Experimentally, MoO3 (orthorhombic alpha-MoO3, Pnma) has a band gap of 3.2 eV. At the HSE06 level, monoclinic MoO₃ in P2/c, no. 13 shows a theoretical band gap of 3.10 eV.
According to PBEsol, trigonal CoPt₂In₃ in P-3m1, no. 164 has a density of states within about 0.2 eV of the Fermi level of 0.607 states/eV per atom, a spin polarisation near the Fermi level of -43.75 %, a largest spin moment on one atom of 1.093 μB, a magnetocrystalline anisotropy (positive for an easy axis) of -0.014 meV/atom, a magnetocrystalline anisotropy per volume (positive for an easy axis) of -0.136 MJ/m³ and an orbital moment of the most magnetic element of 0.095 μB.
At the r2SCAN level, tetragonal Sc₆MgAl in P4/mmm, no. 123 shows a plasma frequency of 2.62 eV, a rms Fermi velocity of 2.47 ×10⁵ m/s, a resistivity times mean free path of 19.9 ×10⁻¹⁶ Ω m², a lowest plasma frequency of 2.16 eV, a highest plasma frequency of 2.82 eV and a resistivity times mean free path along best axis of 17.0 ×10⁻¹⁶ Ω m².
According to r²SCAN+rVV10 shifted to the HSE06 gap, rhombohedral KTbTeSe in R3m, no. 160 has a refractive index at 589 nm (across c) of 2.74 and a refractive index at 589 nm (along c) of 2.46.